Simulation summary

MgTi4Ru5 [P4/mmm, No. 123] was studied in r2SCAN, where its colour CIELAB (L*) equals 81, its colour CIELAB (a*) equals -1, its colour CIELAB (b*) equals -2 and its colour CIELAB (C*) equals 2.

The (100) facet of CaRhBN [P4/nmm, No. 129] (terminated by CaRhBN over CaRhBN) was studied in r2SCAN, where its surface energy equals 1.58 J/m2.

In experiments on C4H8MnN2O6 (C2/c), the volume is 10.30 Å³/atom (110 K, diffraction). C4H8MnN2O6 [C2/c, No. 15] was studied in r2SCAN+U+rVV10, where its volume equals 9.7 Å³/atom.

LaCrO4(OH) [P21/c, No. 14] (at 300 K) was studied in r2SCAN, where its frequency below which heat is carried (50%) equals 46 cm-1.

Within r2SCAN, Mg6Sn2Ge [Immm, No. 71] is found to have an electrons per atom (filled shells, Sn 5s) of 1.7, a band centre from the valence band top (filled shells, Sn 5s) of -7.80 eV, an electrons per atom (filled shells, Sn 5p) of 4.7, a band centre from the valence band top (filled shells, Sn 5p) of -2.36 eV, an electrons per atom (filled shells, Ge 4s) of 1.7 and a band centre from the valence band top (filled shells, Ge 4s) of -8.80 eV.

BiRhS2 [R-3m, No. 166] was studied in r2SCAN, where its shear modulus equals 23.9 GPa, its Young's modulus equals 65.9 GPa, its Poisson ratio equals 0.38, its density equals 7.15 g/cm³, its hydrostatic bulk modulus equals 90.3 GPa and its universal anisotropy index equals 5.6.

Ba5(PO4)3F [P63/m, No. 176] was studied in r2SCAN+rVV10, where its shear modulus equals 31 GPa and its Young's modulus equals 82 GPa.

I41/amd ScVO4 (100) on P42/mnm SnO2 (110) was studied in r2SCAN+rVV10 with HSE06 band edges, where its valence offset (film less substrate) equals -0.151 eV and its conduction offset (film less substrate) equals 1.14 eV.

BaMoF7 [P21/c] was studied in r2SCAN+U, where its field gradient Vzz (Ba) equals -9.91 ×10²¹ V/m², its field gradient's asymmetry (Ba) equals 0.88, its quadrupole coupling size (Ba) equals 56.5 MHz, its highest NQR line (Ba) equals 31.7 MHz, its field gradient Vzz (Mo) equals 14.5 ×10²¹ V/m² and its field gradient's asymmetry (Mo) equals 0.36.

Pd2Pt3Ag [P4/mmm, No. 123] was studied in r2SCAN, where its net magnetic moment equals 0.23 μB/atom.

the Pm-3m SrMg (111)/R-3m RbSmO2 (0001) interface was studied in r2SCAN+rVV10 (remark: this method failed a lab check: work of separation), where its work of separation equals 0.148 J/m².

Within r2SCAN, the (100) facet of Mg4NiPt3 [I4/mmm, No. 139] (terminated by Mg4NiPt3 over Mg4NiPt3) is found to have a work function of 4.35 eV.

Ag3GeS4 [Pmn21] was studied in r2SCAN, where its longest distance from Ge to its first shell of neighbours equals 2.237 Å.

Within r2SCAN+rVV10, TlHgRuCl6 [C2, No. 5] is found to have an electrons per atom (filled shells, Tl 6s) of 2.0, a band centre from the valence band top (filled shells, Tl 6s) of -3.94 eV, an electrons per atom (filled shells, Tl 6p) of 0.8, an electrons per atom (filled shells, Hg 5d) of 10, a band centre from the valence band top (filled shells, Hg 5d) of -6.47 eV and an electrons per atom (filled shells, Ru 4d) of 6.5.

As measured, PbSO4 (Pnma) has a formation enthalpy of -918.4 kJ/mol, or -1.586 eV/atom (BaSO4 type, 298 K). Within r2SCAN+rVV10, corrected for spin-orbit coupling, barite-type PbSO4 is found to have a formation energy of -1.58 eV/atom.

ZrCuAuZn [F-43m, No. 216] was studied in MACE-MPA-0 (machine-learned potential) (remark: without LO-TO splitting), where its highest zone-center phonon frequency equals 161 cm-1.

Experimentally, BN (zincblende, F-43m) has a zone-centre LO phonon of 161.6 meV, or 1303 cm⁻¹ (single crystal, 300 K, 633 nm laser light). Within r2SCAN and r2SCAN+rVV10, BN [Fmm2, No. 42] is found to have a highest polar longitudinal frequency of 1622 cm-1.

FeSn4 [P4/mmm, No. 123] was studied in r2SCAN, where its elastic constant (C11) equals 138 GPa, its elastic constant (C12) equals 20.3 GPa, its elastic constant (C13) equals 25.7 GPa, its elastic constant (C33) equals 121 GPa, its elastic constant (C44) equals 27.1 GPa and its elastic constant (C66) equals 31.2 GPa.

Within HSE06, Ag2HgGeTeS3 [Cm, No. 8] is found to have a volume of 25.3 Å³/atom.

FrRbSeO3 [P-3m1, No. 164] was studied in r2SCAN, where its electron density of states mass equals 3.1 m_e, its effective density of conduction states at 300 K equals 1.4e+20 per cm³, its distance to the next conduction band equals 0.19 eV, its hole mass equals 3.3 m_e, its hole density of states mass equals 7.8 m_e and its effective density of valence states at 300 K equals 5.5e+20 per cm³.

Within r2SCAN+rVV10, PbO [Pmn21, No. 31] is found to have an exfoliation energy of 22.5 meV/Å², an exfoliation energy of 70 meV/atom and a layer ionisation energy of 5.10 eV.

Within r2SCAN, Mg2Co3As [R-3m] is found to have a bulk modulus of 119 GPa.

Within HSE06+SOC, holes in SrIn2 [P63/mmc, No. 194] is found to have a Seebeck coefficient at 900 K (doping 1e+18 per cm³) of -52 μV/K, a Seebeck coefficient at 900 K (doping 1e+19 per cm³) of -51 μV/K, a Seebeck coefficient at 900 K (doping 1e+20 per cm³) of -41 μV/K and a Seebeck coefficient at 900 K (doping 1e+21 per cm³) of 40 μV/K.

Within rev-vdW-DF2, AtBr3 [Cmc21, No. 36] is found to have a lowest optical phonon at the zone centre (negative if imaginary) of 29.41 cm⁻¹.